First-principles data

| compound | space group | case | expt. | method | remark | result |
|---|---|---|---|---|---|---|
| CuC2N3 | Cmcm, #63 | - | a = 3.563, b = 6.111, c = 15.259 Å (293 K, powder X-ray diffraction, on the paper's own axes) | HSE06+D3 | - | a-axis length 3.575 angstrom; unit-cell parameter b 6.214 angstrom; unit-cell parameter c 15.64 angstrom; mass per unit volume 2.477 g/cm^3; mean NN distance 1.290 angstrom; min. Cu–1NN distance 1.809 angstrom |
| BAl3N2As2 | P3m1, #156 | - | - | DFT (r2SCAN) | - | volume per atom 14.7 Å3/atom |
| NiRh3O6 | R3, #146 | - | - | DFT (r2SCAN) | - | G 89 GPa; tensile modulus 236 GPa |
| Pd2Pt3Cu | C2/c | - | - | DFT (r2SCAN) | - | Pd–Cu nearest-neighbor distance 2.68 angstrom; Pd–Pt nearest-neighbor distance 2.68 angstrom; dNN(Pt–Pt) 2.71 angstrom |
| Sc2OS2 | P4/nmm | - | - | rVV10 | - | near-Fermi-level density of states (DOS, window half-width ≈ 0.2 eV) 0.180 states/eV per atom; GH 29.11 GPa; aggregate Young's modulus Y (VRH) 78.74 GPa; C11 176.1 GPa; C12 62.54 GPa; C13 47.31 GPa |
| Cu2ZnO4 | I4_1/amd, #141 | - | - | r2SCAN with spin–orbit coupling | The undoped crystal's own electrons and holes change the coefficient by 10 μV/K or more up to 10¹⁹ per cm³ at 600 K and up to 10²⁰ at 900 K, and the second set's often at heavier doping and lower temperature too. Those values, of which some even have their sign reversed, hang on the gap, and on giving electrons and holes the same relaxation time. r2SCAN usually makes a gap too narrow. HSE06 gives these bands a gap of 2.26 eV | S_undoped(300 K) -265 μV K⁻¹; S_undoped(600 K) -210 μV K⁻¹; S_undoped(900 K) -184 μV K⁻¹ |
| ordered Ge0.5Si0.5C | P-4m2, #115 | (001) in-plane biaxial strain of +1.2% | - | DFT (r2SCAN) | - | relative change in the (001) interplanar spacing -0.807 % |
| Zr6Mn2Pt | Immm, #71 | - | - | DFT (r2SCAN) | - | volume per atom 20.0 Å3/atom |